Compound	Space group	Case	Functional	Remark	Result	measured
LaTh4Sb12	Im-3	-	r2SCAN	-	volume 37.1 Å³ per atom	-
Li2ZnO2	P222	-	r2SCAN	-	formation energy -1.74 eV per atom	-
ScAlN2	P3m1	-	PBE	-	formation energy -1.41 eV per atom	-
NaPbBrF2	Cmcm	-	r2SCAN+rVV10	-	net magnetic moment 0.00 μB per atom	-
CoCrO(PO4)	C2/c	double counting: following, kelvin: 600	PBEsol+DMFT at 600 K	-	magnetic ions' share of the states at the poorer edge of the gap by DMFT, taken as 0 if there is no gap or a wide band sets it 51 %	-
diboron trioxide	C2	spin polarization neglected	PBE	-	volume 28.6 Å³ per atom	B2O3 (P3121): volume 9.05 Å³/atom (diffraction)
MgVO3	P-1	-	PBE	-	largest atomic moment 0.74 μB; magnetisation 0.23 T; size of the spin polarisation at Fermi level 100 %; lead of parallel spins over the best other order 3 meV per magnetic atom	-
LaBi3	Pm-3m	-	PBEsol	doubtful	mean Fermi velocity 8.177 10⁵ m/s	-
RbLaNbMoO6	C2/m	-	a learned potential, on a structure that the potential relaxed and DFT didn't	-	volume by a learned potential, on a structure that it relaxed and DFT didn't 13.08 Å³ per atom; formation energy by a learned potential, on a structure that it relaxed and DFT didn't -2.771 eV per atom; energy above rivals by a learned potential, on a structure that it relaxed and DFT didn't 74 meV per atom	-
zinc-blende ZnSe	F-43m	-	Stillinger-Weber (force field)	-	volume 22.8 Å³ per atom	volume 22.55 Å³/atom (diffraction)
cubic dimagnesium germanide	-	-	PET-OMAD-S (machine-learned potential)	-	shear modulus (Hill average) 35.30 GPa; Young's modulus (Hill average) 85.23 GPa; elastic constant C11 95.54 GPa; elastic constant C12 25.04 GPa; elastic constant C44 35.33 GPa; Poisson's ratio (Hill average) 0.207	shear modulus 46.9 GPa (single crystal, isotropic average of measured single-crystal elastic constants), C11 117.9 GPa, C12 23 GPa (sound velocities), C44 46.5 GPa
CsCl-type YZn	-	-	r2SCAN	-	density of states within about 0.2 eV of the Fermi level 0.901 states/eV per atom; mean Fermi velocity 3.792 10⁵ m/s; Drude plasma energy (mean over directions) 4.561 eV; resistivity times mean free path, ρλ (mean over directions) 10.76 10⁻¹⁶ Ω m²	-
InS	I4/mcm	-	HSE06	-	net magnetic moment 0.00 μB per atom	-
Al3P2Sb	I-4m2	(001) in-plane biaxial strain of +1.6%	PET-OMat-S+D3(BJ) (machine-learned potential)	-	volume 23.2 Å³ per atom	-
Ti2PbBiO6	R3	sheet, 2 layers	rVV10	-	cleavage energy 0.40 J/m²	-
Li2AlCrO4	C2/m	-	r2SCAN+U	-	density 3.89 g/cm³; energy above competing phases 5 meV/atom	-
Li3LuAs2	P-3m1	-	r2SCAN	-	shear modulus 52.2 GPa; Young's modulus 121 GPa	-
PbZnS2	P-4m2	-	PET-OMAD-S (machine-learned potential)	-	volume 25.8 Å³ per atom	-
ferrous telluride	Amm2	-	r2SCAN	-	spin polarisation of the current 0.0 %; lowest plasma frequency of any direction 1.17 eV; highest plasma frequency of any direction 2.13 eV; resistivity times mean free path 36.1 10⁻¹⁶ Ω m²; resistivity times mean free path, along the best axis 23.3 10⁻¹⁶ Ω m²; resistivity times mean free path, along the worst axis 66.1 10⁻¹⁶ Ω m²	-
NaPr(CO3)2	Pmc2_1	-	PBE	4f levels left out	computed least direct gap 4.72 eV	-
Ac2Co17	R-3m	-	PBE	-	volume 13.6 Å³ per atom	-
TiTaCN	P4/mmm	-	r2SCAN	-	density of states within about 0.2 eV of the Fermi level 0.334 states/eV per atom; mean Fermi velocity 8.215 10⁵ m/s; shear modulus (Hill average) 206.3 GPa; Young's modulus (Hill average) 508.5 GPa; elastic constant C11 568.7 GPa; elastic constant C12 232.9 GPa	-
TiSiC2	P3m1	+2% strain applied along the [0001] axis	LDA	-	computed smallest direct gap 0.980 eV	-
HfTi3C4	P4/mmm	-	PBE	-	density of states within about 0.2 eV of the Fermi level 0.150 states/eV per atom	-